Crystal, Space group, System, Theory, Result, measured
Ga₃Al₂PAs₄, "R3m, no. 160", -, DFT-PBEsol, electron effective mass m* 0.09 m_0, -
titanium ruthenium selenide (Ti₃RuSe₆), "R-3, no. 148", -, DFT (r2SCAN), net magnetization 0.08 μB/atom, -
Pnma LaScO3(100) on R3m BaTiO3(11-20), -, -, r2SCAN+rVV10, work of separation 2.77 J/m²; shortest nearest-neighbour distance across the interface 2.00 Å; potential step due to the interface dipole -0.0647 eV, -
Ga₃Mo₄Se₁₀S, "P321, no. 150", -, r2SCAN+rVV10, cell volume per atom 22.4 Å^3/atom, -
Cu6MgAl, P-6m2, -, rMS-RPBEl, E_form -0.13 eV atom⁻¹, -
Y-Co-Al compound Y₂Co₃Al₁₄, "P6₃/mmc, no. 194", -, DFT (r2SCAN), Y-4d N(E_F) per eV per Y atom 0.82; Co-3d N(E_F) per eV per Co atom 0.56; Al-3p N(E_F) per eV per Al atom 0.17, -
triclinic Mn₄Al₁₁, -, (10-1) face, DFT (r2SCAN), E_vac − E_F 4.02 eV, -
Tl₂TeS₃, "Pnma, no. 62", -, r2SCAN+rVV10, theoretical band gap 1.36 eV, smallest direct gap = 1.61 eV (UV/Vis/NIR absorption)
titanium molybdenum arsenide (TiMoAs), "P-62m, no. 189", -, DFT (r2SCAN), imaginary part of the dielectric constant due to interband transitions at 0.5 eV 29; imaginary part of the dielectric constant due to interband transitions at 0.75 eV 27; imaginary part of the dielectric constant due to interband transitions at 1 eV 25; imaginary part of the dielectric constant due to interband transitions at 1.25 eV 27; imaginary part of the dielectric constant due to interband transitions at 1.5 eV 28; imaginary part of the dielectric constant due to interband transitions at 2 eV 35, -
In₂Ga₂AsP₃, "P3m1, no. 156", on the lattice of In2Al2AsP3, DFT-PBEsol, lowest optical-branch frequency at the BZ center (negative for an imaginary mode) 41.13 cm⁻¹, -
Ga₀.₅Co₀.₅Pt₃, "Pm-3m, no. 221", randomly mixed alloy, DFT (r2SCAN), average sphere-integrated spin moment magnitude per Co atom 2.38 μ_B; average sphere-integrated spin moment magnitude per Pt atom 0.19 μ_B, -
lanthanum silver tin sulfide (La₃AgSnS₇), "P6₃, no. 173", "(11-20) face, outermost layer La, subsurface S, from the bulk band edges", hybrid DFT (HSE06), surface electron affinity χ 1.89 eV, -
Rb3NaCr2O8, P-3m1, -, DFT (r2SCAN), in-plane (ab) electron effective mass 8.4 m_0; m_e* along c 7.3 m_0, -
cesium calcium copper bromide (CsCaCuBr₄), "P2₁/m, no. 11", -, r2SCAN+rVV10, electron effective mass m* 0.36 m_0, -
Rh-Co-Al compound Rh₅CoAl₄, -, "(110)-oriented film, about 8 Å thick, with Ga for the outermost Al", DFT-PBEsol, mean NN distance 2.508 Å; out-of-plane distance between the outermost atoms 6.634 Å; substituent–host NN distance in the slab 2.558 Å, -
Bi₂TlO₄F, "C2/m, no. 12", -, DFT-PBEsol, cell volume per atom 14.5 Å^3/atom, -